DFT results

Crystal	Symmetry	System	Functional	Result	experimental value
Na5BiF8	C2/m, No. 12	in the Ag5BiF8 lattice	HSE	theoretical smallest direct gap 6.140 eV	-
C5BCl2MnO5	Fdd2	at 1 GPa	r2SCAN+rVV10	theoretical smallest direct gap 4.001 eV	-
Hg2Mg2Se3Te	P-4m2, No. 115	-	HSE	theoretical smallest direct gap 0.998 eV	-
dimagnesium carbide	Fm-3m, No. 225	(001) in-plane biaxial strain of +3%, no out-of-plane cell relaxation	HSE	theoretical smallest direct gap 1.853 eV; energy relative to the unstrained cell 20.89 meV/atom; mean in-plane stress, positive in tension 7.922 GPa	-
Mg4La4N4SO3	Cm, No. 8	+4.5% (001) biaxial strain	GGA-PBEsol	theoretical smallest direct gap 0.798 eV	-
Mg4Zn4S5Se3	R3m	-	HSE	theoretical smallest direct gap 2.918 eV	-
KLiCu2Br4	I222, No. 23	-	HSEsol	theoretical smallest direct gap 4.374 eV	-
NiAs-type magnesium telluride	P6_3/mmc, No. 194	[1-100] axis strained uniaxially by +0.5%	HSE	theoretical smallest direct gap 2.708 eV; hole mass (harmonic mean over directions) 0.308 m_e; energy relative to the unstrained cell 0.140 meV/atom; uniaxial stress, positive in tension 0.317 GPa	unstrained MgTe (F-43m): band gap = 3.67 eV (2 K)
monoclinic tungsten trioxide	P2_1/c, No. 14	[100] axis strained by -3%, remaining dimensions unchanged	r2SCAN+rVV10	theoretical smallest direct gap 2.701 eV	unstrained WO3 (P21/c): smallest direct gap = 3.5 eV (direct optical gap, photoelectrochemical)
potassium hexabromotellurate	I4/m, No. 87	in the Rb2TeBr6 lattice	HSE	theoretical smallest direct gap 3.188 eV	-
carbon tetrafluoride phase II	-	-	PBEsol+D3(BJ)	theoretical smallest direct gap 11.60 eV	-
Cd3Hg2SSe4	R3m, No. 160	-	HISS	theoretical smallest direct gap 0.930 eV; hole mass (harmonic mean over directions) 0.221 m_e	-